| compound | symmetry | case | experiment | method | remark | result |
|---|---|---|---|---|---|---|
| CsLiPuCl4 | P21/m | - | - | r2SCAN+rVV10 | - | formation energy -2.25 eV per atom |
| YScSn$_2$ | Pmc2$_1$ | - | - | r2SCAN | - | reflectance (450 nm) 47 %; reflectance (550 nm) 45 %; reflectance (633 nm) 47 %; reflectance (650 nm) 47 % |
| Mg2Rh5GeP2 | P4/mbm | - | - | r2SCAN | - | resistivity times mean free path along worst axis 36.6 ×10⁻¹⁶ Ω m² |
| HfTiAl2 | P4/mmm | - | - | r2SCAN | - | volume 17.4 Å³ per atom |
| KBaI$_2$Br | Cmcm | - | - | r2SCAN+rVV10 | - | electrons per atom (filled shells, K 3p) 6.0; band centre from the valence band top (filled shells, K 3p) -12.60 eV; electrons per atom (filled shells, Ba 5p) 6.0; band centre from the valence band top (filled shells, Ba 5p) -11.91 eV; electrons per atom (filled shells, I 5p) 5.7; band centre from the valence band top (filled shells, I 5p) -0.93 eV |
| V$_2$Au | C2/m | [001] axis strained by -2.4%, remaining dimensions unchanged | - | PET-OMat-S (machine-learned potential) | without LO-TO splitting | highest zone-center phonon frequency 292 cm⁻¹ |
| amorphous Al$_2$MgO$_4$ | - | $\mathrm{N_{i}}$ defect, average over sites | - | HSE06 | this method failed its lab check; a learned potential made the glass | transition level above valence band (-1/-3) 3.25 eV; transition level below conduction band (-1/-3) 1.92 eV; transition level above valence band (0/-3) 2.99 eV; transition level below conduction band (0/-3) 2.18 eV |
| SrIrIn$_2$ | Cmcm | - | - | r2SCAN | - | states at the Fermi level per eV per atom of its element (Sr 4d) 0.32; states at the Fermi level per eV per atom of its element (Ir 5d) 0.49; states at the Fermi level per eV per atom of its element (In 5s) 0.052; states at the Fermi level per eV per atom of its element (In 5p) 0.45 |
| V$_5$MoCr$_6$ | Cmmm | - | - | r2SCAN | - | mean Bader basin volume (V) 11.4 Å³; mean Bader basin volume (Mo) 17.1 Å³; mean Bader basin volume (Cr) 13.5 Å³ |
| K$_4$HfSb$_2$F$_{14}$ | P-1 | - | - | r2SCAN | - | energy above hull 0.0 meV/atom; cohesive energy 4.45 eV/atom; density 4.09 g/cm³; formation energy with spin-orbit coupling -3.153 eV/atom |
| AgZnF$_3$ | R-3 | - | - | r2SCAN | - | rms displacement along one axis at 298 K (Ag) 0.155 Å; rms displacement along one axis at 298 K (Zn) 0.126 Å; rms displacement along one axis at 298 K (F) 0.152 Å |
| ordered Ga$_{0.5}$Al$_{1.5}$O$_3$ | R-3 | - | - | r2SCAN | - | band gap's slope at 300 K (by vibrations at a fixed lattice) -0.57 meV/K; band gap's zero point shift (by vibrations at a fixed lattice) -686 meV; band gap's shift at 300 K (by vibrations at a fixed lattice) -760 meV |
| zirconium silicon telluride | P4/nmm | - | volume 21.58 Å³/atom (diffraction) | SevenNet-l3i5+D3(BJ) (machine-learned potential) | doubtful: it relaxed to a cell whose proportions differ from the given one's by over 8% | volume 20.3 Å³ per atom |
| Cs$_4$Na$_2$BiP | P-6m2 | - | - | r2SCAN+rVV10 | - | volume 41.6 Å³ per atom |
| Cd(SH)Br | P63mc | - | - | r2SCAN+rVV10 | - | net magnetic moment 0.00 μB per atom |
| La2Si3O9 | P63/m | - | - | r2SCAN | - | highest polar longitudinal frequency 1088 cm-1 |
| CaSc$_2$Mg$_3$ | P4/mmm | - | - | r2SCAN | - | electrons per atom (filled shells, Sc 3d) 2.1; band centre from the Fermi level (filled shells, Sc 3d) -0.90 eV |
| K$_2$H$_4$CoS$_2$O$_{10}$ | P-1 | - | - | PBEsol+DMFT | - | largest lasting moment of a d shell in the paramagnet 2.873 μB; largest instantaneous moment of a d shell 2.895 μB |
| zinc oxide | - | $\mathrm{Si_{Zn}}$-$\mathrm{S_{O}}$ associate | - | HSE06 | shallow levels aren't counted | only stable charge 2 e |
| Zn$_3$Ir | I4/mmm | - | - | PBEsol | - | volume 13.4 Å³ per atom |
| MgIn$_2$GeN$_4$ | I-4 | - | - | r2SCAN | - | formation energy -0.38 eV per atom |
| AgAlSiSe$_4$ | I-4 | - | - | r2SCAN+rVV10 | - | energy above hull 6 meV/atom; cohesive energy 3.84 eV/atom; density 4.55 g/cm³ |
| NbMoAs2 | Pc | 2 + 2 superlattice | - | r2SCAN | - | formation energy -0.51 eV per atom |
| rhenium tetraboride | P6$_3$/mmc | - | - | HSE06 | - | isotropic shear modulus 255 GPa; isotropic Young's modulus 610 GPa; isotropic Poisson's ratio 0.197; elastic constant C11 628 GPa; elastic constant C12 135 GPa; elastic constant C13 121 GPa |